DFT results

Q: What does r²SCAN give for a self-trapped hole in LiTaO2 [P63/mmc, no. 194] (remark: no self-trapped carrier was found)?
A: The trapping energy is 0.00 eV.

Task: estimate the r²SCAN result for LaTaN3 [C2/m, no. 12].
Answer: energy above hull 89 meV/atom, cohesive energy 6.59 eV/atom, density 8.11 g/cm³ and formation energy with spin-orbit coupling -1.342 eV/atom

Q: What does HSE06 give for CaScBO4 [P21/m]?
A: The calculated band gap is 5.38 eV.

Q: What does HSE06 give for MgSn2Sb2 [Cmc21, no. 36]?
A: The calculated band gap is 0.00 eV.

Experimentally, FeBO3 (R-3c) has an ordered moment of 4.7 μB (for Fe, at 77 K).
Q: What does HSE06 give for FeBO3 [Pnma]?
A: The sizes of the largest moments within atomic spheres (Fe) is 4.07 μB.

Q: What does r2SCAN+U+rVV10 give for K3CoCl5 [I4/mcm]?
A: The electron density of states mass is 21 m_e, the effective density of conduction states at 300 K is 2.4e+21 per cm³, the distance to the next conduction band of its spin is 0.05 eV, the hole mass is 8.1 m_e, the hole density of states mass is 9.9 m_e and the effective density of valence states at 300 K is 7.8e+20 per cm³.

Q: What does r2SCAN with HSE06 band edges give for interstitial H in KZn4P3 [R-3m]?
A: The transition level above valence band (+1/-1) is 0.75 eV and the transition level below conduction band (+1/-1) is 0.45 eV.

Task: estimate the r²SCAN result for La2Mg12Ag5 [R-3m].
Answer: electrons per atom (filled shells, La 5d) 3.0, band centre from the Fermi level (filled shells, La 5d) -1.20 eV, electrons per atom (filled shells, La 4f) 0.1, band centre from the Fermi level (filled shells, La 4f) -0.88 eV, electrons per atom (filled shells, Ag 4d) 9.9 and band centre from the Fermi level (filled shells, Ag 4d) -5.13 eV

Task: estimate the r²SCAN result for Zr6Ni16Ge7 [Fm-3m].
Answer: field gradient Vzz (Zr) 4.51 ×10²¹ V/m², field gradient's asymmetry (Zr) 0.00, quadrupole coupling size (Zr) 19.2 MHz and highest NQR line (Zr) 5.76 MHz

Q: What does r2SCAN+rVV10 with HSE06 band edges give for CdSnAs2(110) (I-42d) on an AlInAs2(100) (P-4m2) [zincblende (110)] substrate?
A: The valence offset (film less substrate) is 0.271 eV and the conduction offset (film less substrate) is -0.935 eV.

Q: What does r²SCAN give for MgNi2P [Cmcm, no. 63]?
A: The permittivity at 633 nm (ε1) is 0.57 and the permittivity at 633 nm (ε2) is 17.

Task: estimate the r2SCAN+rVV10 result for the (-111) face of TeO2 (tellurium(IV) oxide) [P-1, no. 2] (top layer O, then O and TeO2, from the bulk band edges).
Answer: surface electron affinity 3.00 eV